DFT results

formula  space group  system  functional  remark  result  measured
Ruddlesden–Popper BaLa2In2O7  -  In on the La site  r2SCAN with HSE06 band edges  -  (-2/0) level relative to the valence band maximum 3.29 eV; (-2/0) level's depth below the conduction band minimum 0.80 eV  -
K2TiSe3  C2/c  -  HSE06  -  computed minimum vertical gap between the valence and conduction bands 1.81 eV; computed Eg (with SOC) 1.75 eV  -
BeSb2F12  P1  -  r2SCAN+rVV10 shifted to the HSE06 gap  -  direct absorption onset at α = 1 μm⁻¹ 7.09 eV; computed E_onset − Eg 0.11 eV; direct absorption onset at α = 10 μm⁻¹ 7.58 eV; linear absorption coefficient (direct transitions, 589 nm) 0.00 per μm; photovoltaic efficiency limit of a 0.5 μm film from direct optical transitions 0.0 %  -
KS  P63/mmc  relaxed from the NiAs structure type  rSCAN  -  mean density of states in a window of roughly ±0.2 eV centred on EF 1.164 states/eV per atom; Fermi-surface average of vF 2.718 10⁵ m/s  -
CeNiPaS4  P-1  -  HSE06  -  computed minimum vertical gap between the valence and conduction bands 0.46 eV  -
CaNi4Ir  Cmmm  -  r²SCAN  -  size of the spin moment per nickel atom with spin-orbit interaction included 0.55 Bohr magnetons; size of the spin moment per iridium atom with spin-orbit interaction included 0.34 Bohr magnetons; net spin moment with SOC 2.27 μB per formula unit  -
ordered Ge0.25Si0.75  P2/m  -1.5% biaxial strain parallel to (010)  optB88-vdW  without LO-TO splitting  ω_max(Γ) 504 cm-1  Ge0.25Si0.75 (diamond-type random alloy, Fd-3m): highest zone-centre phonon = 502 cm⁻¹ (film, 300 K, Raman scattering)
SnO  P212121  -  r²SCAN  without LO-TO splitting  ω_max(Γ) 594 cm-1  -